HSE06 run on Ce4Pu3O12 (#2) finished: calculated electronic band gap = 0.60 eV
r2SCAN+U run on Cu3Mn(SeO3)4 (#2) finished: ΔE_hull = 26 meV atom⁻¹, density ρ = 5.29 g/cm3
mBEEF run on Fe2SnGe (Fm-3m), on the lattice of Fe2AlGe finished: net magnetic moment μ = 0.00 μB/atom
r2SCAN run on Ti5MnRh4 (#123) finished: electric field gradient (EFG) Vzz at manganese nuclei = 3.42 ×10²¹ V/m², asymmetry parameter of the electric field gradient at Mn = 0.00, Mn quadrupolar coupling constant CQ (absolute value) = 27.3 MHz, highest nuclear quadrupole resonance frequency of manganese = 8.19 MHz
LDA run on SnPbGe2Te6 (#149), +1% biaxial strain parallel to (0001) finished: density of states within about 0.2 eV of the Fermi energy = 0.392 states/eV per atom, strain energy = 1.285 meV atom⁻¹, mean in-plane stress (negative in compression) = 0.628 GPa
HSE06 run on B4N2PSb (#8), -3% biaxial strain parallel to (100) finished: calculated electronic band gap = 0.00 eV
PBEsol+DMFT run on CoAuCu3In (#156), keeping the PdAuCu3In lattice finished: max. long-lived d moment (PM state) = 1.710 μ_B, max. d-shell μ_inst = 1.881 μ_B
TASK run on MgTe (F-43m) finished: calculated electronic band gap = 4.36 eV; vs lab value: band gap 3.4 eV (zincblende, direct, low temperature)
r2SCAN+U run on Ni2Fe3Nb(PO4)6 (#146) finished: ΔE_hull = 26 meV atom⁻¹, density ρ = 3.61 g/cm3
r2SCAN run on Ti3VRh2 (#123) finished: maximum spin moment within an atomic sphere = 1.30 μ_B
r2SCAN run on wurtzite CdS (P63mc), -2% uniaxial strain along [0001] (remark: without LO-TO splitting) finished: top zone-centre optical mode = 298 cm⁻¹; vs lab value: CdS (F-43m): highest zone-centre phonon 246 cm⁻¹ (film, 4.1 nm, 100 K, in situ resonant Raman)
r2SCAN run on BaRuIrGe2 (#119) finished: N(EF) including spin-orbit coupling = 0.38 per eV per atom
HSE06 + spin-orbit coupling run on β-tridymite SiO2, electron carriers finished: thermopower at 300 K for a doping level of 1e+18 cm⁻³ = -430 uV/K, thermopower at 300 K for a doping level of 1e+19 cm⁻³ = -239 uV/K, thermopower at 300 K for a doping level of 1e+20 cm⁻³ = -84 uV/K
r2SCAN run on Ca2Cu2ZrS5 (C2/m) finished: calculated electronic band gap = 0.24 eV
r2SCAN run on Hf5TaNbC3 (#156) finished: volume = 16.3 Å^3/atom
PBEsol run on CoNiCu6 (11-20) (#160), 5.0 Å thin film finished: γ_surf = 2.14 J/m2
r2SCAN run on Sc2IrPtGa4 (#38) finished: ε2^inter(3 eV) = 13, ε2^inter(5 eV) = 9.3
r2SCAN with HSE06 band edges run on Ga2Si2O7 (P21/c), Sn on Ga's site finished: ZPL for capture of a valence-band hole (initial charge state 0) = 4.43 eV, Franck–Condon relaxation energy on hole trapping by the 0 charge state = 1.59 eV, average phonon energy for hole capture in charge state 0 = 67 meV, S (Huang–Rhys, lower bound) for h⁺ capture at q = 0 = 23.7, classical nonradiative hole-trapping barrier (defect charge 0 before capture) = 1.26 eV, emission peak energy for radiative hole capture in charge state 0 = 2.83 eV
HSE06 run on MgLaCu2Al (#119) finished: volume = 20.2 Å^3/atom
rVV10 run on C9H5N (#2), +3% biaxial strain parallel to (010) (remark: doubtful: the cell may not be fully relaxed) finished: hole effective mass (harmonic mean over directions) = 3.071 m0
r2SCAN+rVV10 run on Y2MnTe4 (#227) finished: linear pressure coefficient of Eg = -47.4 meV/GPa, calculated dE_g/d ln V = 2.21 eV, calculated volume deformation potential of the minimum direct band gap = 2.21 eV, logarithmic derivative of the magnetic moment with respect to volume = 0.08, modulus of hydrostatic compression = 46.6 GPa
r2SCAN run on L21-Ni2TiAl finished: root-mean-square displacement of Ni along one axis at 0 K = 0.048 Å, root-mean-square displacement of Ti along one axis at 0 K = 0.041 Å, root-mean-square displacement of Al along one axis at 0 K = 0.048 Å
r2SCAN run on Au11Bi3 (#71) finished: R at λ = 450 nm = 62 %, R at λ = 550 nm = 69 %, R at λ = 633 nm = 70 %, R at λ = 650 nm = 70 %
r2SCAN run on Ca2ScSbO6 (#12) finished: bulk modulus K = 165 GPa
r2SCAN run on Y3Bi5O12 (#217) finished: heat of formation = -2.28 eV per atom
r2SCAN run on NiCu3 (C2/m) finished: highest phonon energy ħω_max = 35 meV
r2SCAN+rVV10 run on Pt2SnSe6 (#12), calculated at 600 K finished: frequency at which the normalised accumulated lattice thermal conductivity for 100 nm crystallites reaches 50% = 66 cm⁻¹, frequency at which the normalised accumulated lattice thermal conductivity for 100 nm crystallites reaches 90% = 117 cm⁻¹
r2SCAN run on Cu5InGe (#123) finished: ε2^inter(0.5 eV) = 43, ε2^inter(0.75 eV) = 27, ε2^inter(1 eV) = 14, ε2^inter(1.25 eV) = 10, ε2^inter(1.5 eV) = 10, ε2^inter(2 eV) = 7.8
LDA run on RuCuAl4 (101) (#123), 6.7 Å thin film (remark: doubtful: the k-mesh, or the interpolation on it, may be too coarse) finished: density of states within about 0.2 eV of the Fermi energy = 0.505 states/eV per atom
HSE06 run on C8H8DyNO9 (P-1), (110) surface, ending in O over 3 H, from the bulk band edges (remark: 4f levels left out) finished: E_vac − E_CBM = 2.94 eV
r2SCAN run on RbVOCl4 (#5) finished: εs = 6.2
r2SCAN run on hexagonal GeSb4Te7 (0001) (#164) finished: γ_surf = 0.05 J/m2